Compound; Space group; expt.; Theory; Remark; Result
CaB5O7F3; #36; -; HSE06; -; "computed minimum direct band gap 8.78 eV; computed fundamental gap including spin–orbit effects 8.78 eV"
RbCdPuTe3; #63; -; r²SCAN+rVV10; -; "computed minimum direct band gap 0.76 eV; computed fundamental gap including spin–orbit effects 0.41 eV"
Ca2V2O7; P-1; band gap 2.67 eV (powder, UV-visible absorption edge); r²SCAN; -; computed minimum direct band gap 3.26 eV
LiBaBiS3; P21/m; -; HSE06; -; "computed minimum direct band gap 2.53 eV; computed fundamental gap including spin–orbit effects 1.87 eV; computed spin-orbit-corrected direct band-gap energy 1.90 eV"
P; #53; "P (A17, Cmce): band gap 0.3 eV; P (black phosphorus, orthorhombic, Cmce): band gap 0.34 eV (direct, approximate)"; HSE06; -; "computed minimum direct band gap 0.35 eV; computed fundamental gap including spin–orbit effects 0.33 eV; computed spin-orbit-corrected direct band-gap energy 0.35 eV"
Tl2PrNdS4; #10; -; HSE06; 4f levels left out; "computed minimum direct band gap 2.24 eV; computed fundamental gap including spin–orbit effects 2.12 eV; computed spin-orbit-corrected direct band-gap energy 2.23 eV"
C13H7ClN2O2; #2; -; HSE06; -; "computed minimum direct band gap 3.46 eV; computed fundamental gap including spin–orbit effects 3.46 eV"
Na2MnU2(C2O4)6·4H2O; #2; -; HSE06; -; computed minimum direct band gap 3.09 eV